Computed values

Calculations on C4S6 (No. 14) (-1% equibiaxial strain in (010)) with DD-RSH-CAM yield a calculated direct band gap of 3.302 eV.

Calculations on Rb2KTeH (No. 123) (under uniaxial strain of +1% in the [100] direction) with PBEsol+D3 yield a calculated direct band gap of 2.483 eV.

Calculations on C4H8N2O4 (No. 12) (P = 6 GPa) with HSE06+D3 yield a calculated direct band gap of 4.556 eV.

Calculations on CsInBr3 (No. 44) (-4.5% equibiaxial strain in (001), other strain components zero) with HSE06 yield a calculated direct band gap of 3.535 eV.

Calculations on MgHgZn3Te5 (No. 160) with HSE06 yield a calculated direct band gap of 1.319 eV.

Calculations on FeC4O4 (No. 72) (+2% axial strain along [100] at fixed cross-section) with r²SCAN0 yield a calculated direct band gap of 4.243 eV.

With optB88-vdW, we obtain for ScGe2SbS5 (No. 8) a calculated direct band gap of 1.134 eV.

With HSE06, we obtain for Ta3NbO6 (P-1) (-2.4% uniaxial strain along [100]) a calculated direct band gap of 0.984 eV.

With PBEsol+D3, we obtain for CaMg2Bi2 (No. 164) (+1.5% equibiaxial strain in (0001), other strain components zero) a calculated direct band gap of 0.359 eV.

Calculations on CsNaSn2Cl6 (No. 146) with HSE06 yield a calculated direct band gap of 4.002 eV.

Calculations on KLiSn4Cl10 (I422) (at 3 GPa) with r²SCAN yield a calculated direct band gap of 3.140 eV.

Calculations on Ca6SeTe5(010) (No. 12) (slab thickness = 19.8 Å) with vdW-DF3-opt2 yield a calculated direct band gap of 1.361 eV.

Calculations on KH (potassium hydride) (No. 194) with HSE06 yield a calculated direct band gap of 4.421 eV.

Calculations on Mg2InPN4 (No. 31) with r²SCAN+D4 yield a calculated direct band gap of 2.418 eV.

Calculations on RbNaS (No. 129) (under uniaxial strain of +1% in the [001] direction) with PBEsol yield a calculated direct band gap of 2.401 eV.

With PBEsol+D3, we obtain for C2H4Bi4 (No. 9) a calculated direct band gap of 0.605 eV.

With r²SCAN0, we obtain for SrSnSe2 (No. 166) a calculated direct band gap of 2.388 eV.

Calculations on OF2 (oxygen difluoride) (No. 62) with HSE06+D3(BJ) yield a calculated direct band gap of 5.436 eV.

With HSE06, we obtain for Ag2ZnSnSTe3 (No. 8) (+1% equibiaxial strain in (001)) a calculated direct band gap of 0.448 eV.

Calculations on a sheet of Bi2Te3 (R3m) (1 layer) with r²SCAN+D3(BJ) yield a calculated direct band gap of 1.532 eV. Experiment gives bulk Bi2Te3 (R-3m) a smallest direct gap of 0.18 eV.

With HSE06, we obtain for wurtzite-stannite CZGS (No. 31) a calculated direct band gap of 1.912 eV and a hole effective mass (harmonic mean over directions) of 0.589 m₀. When it is measured, the smallest direct gap is 2.38 eV (300 K, electrolyte electroreflectance).

With HSE12s, we obtain for GeSi5 (No. 44) (P = 2 GPa) a calculated direct band gap of 1.581 eV.

With HSE06, we obtain for Cd4HgS5 (No. 119) a calculated direct band gap of 1.675 eV.

With r²SCANh, we obtain for Sr2HgO3 (I4/mmm) a calculated direct band gap of 2.210 eV.